Calculated properties

| crystal | space group | case | theory | result | experiment |
|---|---|---|---|---|---|
| cubic zinc selenide | - | +2% biaxial strain in the (111) plane | PBE | lowest zone-center optical phonon frequency (negative if imaginary) 182.0 cm-1 | - |
| Ga$_3$P$_2$N | I-4m2, #119 | - | PBEsol | lowest zone-center optical phonon frequency (negative if imaginary) 90.17 cm-1; average κ$_L$ at 300 K 28.50 W/m-K; lattice contribution to the thermal conductivity normal to the c axis at 300 K 30.24 W/m-K; mean κ$_{lat}$ of the monoisotopic crystal at T = 300 K 29.33 W/m-K | - |
| NaSbF$_6$ (sodium hexafluoroantimonate) | Fm-3m, #225 | at 5 GPa | PBEsol | lowest zone-center optical phonon frequency (negative if imaginary) -88.13 cm-1 | - |
| α-lithium gallate | - | - | PBEsol | lowest zone-center optical phonon frequency (negative if imaginary) 214.4 cm-1; direction-averaged optical dielectric constant 3.736; linear CTE α$_{avg}$ (300 K) 14.91 10⁻⁶/K; basal-plane linear expansion coefficient α$_⊥$ at 300 K 11.94 10⁻⁶/K; linear thermal expansivity along c at 300 K 20.84 10⁻⁶/K; Grüneisen constant γ at 300 K 1.586 | LiGaO2 (Pna21): electronic permittivity = 2.93 (along b, by spectroscopic ellipsometry), linear thermal expansion coefficient = 10.1 10⁻⁶/K (along a, 293 to 1423 K, high-temperature X-ray powder diffraction), linear thermal expansion coefficient = 13.6 10⁻⁶/K (along c, 293 to 1423 K, high-temperature X-ray powder diffraction) |
| TaRuAl2 | I-4m2 | - | PBEsol | lowest zone-center optical phonon frequency (negative if imaginary) 123.9 cm-1 | - |
| zinc blende boron nitride | - | -1.5% uniaxial strain along [110] | PBEsol | lowest zone-center optical phonon frequency (negative if imaginary) 1044 cm-1; average κ$_L$ at 300 K 911.8 W/m-K; mean κ$_{lat}$ of the monoisotopic crystal at T = 300 K 1898 W/m-K | unstrained BN (F-43m): thermal conductivity = 760 W/(m K) (300 K) |
| O3-ScNaO$_2$ | - | -1% biaxial strain in the (0001) plane | PBEsol | lowest zone-center optical phonon frequency (negative if imaginary) 170.4 cm-1; average κ$_L$ at 300 K 13.31 W/m-K; lattice contribution to the thermal conductivity normal to the c axis at 300 K 16.61 W/m-K; mean κ$_{lat}$ of the monoisotopic crystal at T = 300 K 13.31 W/m-K | - |
| B2AsSb | R3m | - | PBEsol | lowest zone-center optical phonon frequency (negative if imaginary) 110.1 cm-1; average κ$_L$ at 300 K 291.7 W/m-K; lattice contribution to the thermal conductivity normal to the c axis at 300 K 341.5 W/m-K; κ$_L$ along the c axis at 300 K 192.2 W/m-K; mean κ$_{lat}$ of the monoisotopic crystal at T = 300 K 365.8 W/m-K | - |
| InCdAlO$_4$ | R3m, #160 | at 7.5 GPa | r²SCAN | lowest zone-center optical phonon frequency (negative if imaginary) 66.52 cm-1 | - |
| HfZrSiN3 | I4mm | - | PBEsol | lowest zone-center optical phonon frequency (negative if imaginary) -377.6 cm-1 | - |
| Al$_4$Pt | I4/mmm, #139 | - | r²SCAN | lowest zone-center optical phonon frequency (negative if imaginary) 79.53 cm-1 | - |
| half-Heusler lithium zinc arsenide | - | at 4 GPa | PBEsol | lowest zone-center optical phonon frequency (negative if imaginary) 201.6 cm-1; average κ$_L$ at 300 K 10.10 W/m-K; mean κ$_{lat}$ of the monoisotopic crystal at T = 300 K 10.35 W/m-K | - |
| T2-Al$_2$MgC$_2$ | - | -1% uniaxial strain along [11-20] | PBEsol | lowest zone-center optical phonon frequency (negative if imaginary) 217.0 cm-1; average κ$_L$ at 300 K 18.27 W/m-K; lattice contribution to the thermal conductivity normal to the c axis at 300 K 20.47 W/m-K; κ$_L$ along the c axis at 300 K 13.87 W/m-K; mean κ$_{lat}$ of the monoisotopic crystal at T = 300 K 18.75 W/m-K | - |
| ZrHf$_2$CN$_2$ | P-3m1, #164 | - | PBEsol | lowest zone-center optical phonon frequency (negative if imaginary) 120.2 cm-1; phonon-induced electrical resistivity parallel to the basal plane at 300 K 13.21 uOhm cm; c-axis electron-phonon resistivity at 300 K 13.14 uOhm cm; total EPC strength λ 0.584; electronic MFP λ$_e$ (T = 300 K) 7.120 nm | - |
| TaSiC$_2$ | P-6m2, #187 | - | PBEsol | lowest zone-center optical phonon frequency (negative if imaginary) -197.6 cm-1 | - |
| SnSi3 | Pm | - | GFN1-xTB (tight binding) | lowest zone-center optical phonon frequency (negative if imaginary) 19.28 cm-1 | - |
| rutile tin dioxide | - | at 4 GPa | PBEsol | lowest zone-center optical phonon frequency (negative if imaginary) 84.07 cm-1; average κ$_L$ at 300 K 39.03 W/m-K; lattice contribution to the thermal conductivity normal to the c axis at 300 K 33.06 W/m-K; κ$_L$ along the c axis at 300 K 50.98 W/m-K; mean κ$_{lat}$ of the monoisotopic crystal at T = 300 K 41.09 W/m-K | SnO2 (P42/mnm) at ambient pressure: thermal conductivity = 30.3 W/(m K) (ceramic, 311 K, 98% SnO2, bulk density 6.62 g/cm3), thermal conductivity = 98 W/(m K) (along c, 300 K); SnO2 (rutile, P42/mnm) at ambient pressure: thermal conductivity = 55 W/(m K) (in the basal plane) |
| Al$_3$CuAg | P3m1, #156 | - | r²SCAN | lowest zone-center optical phonon frequency (negative if imaginary) 95.81 cm-1 | - |
| VTaGe | P3m1, #156 | - | r²SCAN | lowest zone-center optical phonon frequency (negative if imaginary) 123.0 cm-1 | - |
| D022 titanium trialuminide | - | at 9 GPa | rVV10 | lowest zone-center optical phonon frequency (negative if imaginary) 221.7 cm-1 | - |
| Zn$_3$S$_2$Se | I-4m2, #119 | - | PBE | lowest zone-center optical phonon frequency (negative if imaginary) 72.26 cm-1 | - |
| zinc blende aluminum arsenide | F-43m, #216 | +1.6% uniaxial strain along [001], other dimensions held | PBE+D3 | lowest zone-center optical phonon frequency (negative if imaginary) 344.4 cm-1 | - |
| antiperovskite Sc3InC | Pm-3m | - | PBEsol | lowest zone-center optical phonon frequency (negative if imaginary) 140.6 cm-1 | - |
| hcp copper | P6$_3$/mmc, #194 | at 9 GPa | PBE | lowest zone-center optical phonon frequency (negative if imaginary) 117.5 cm-1 | - |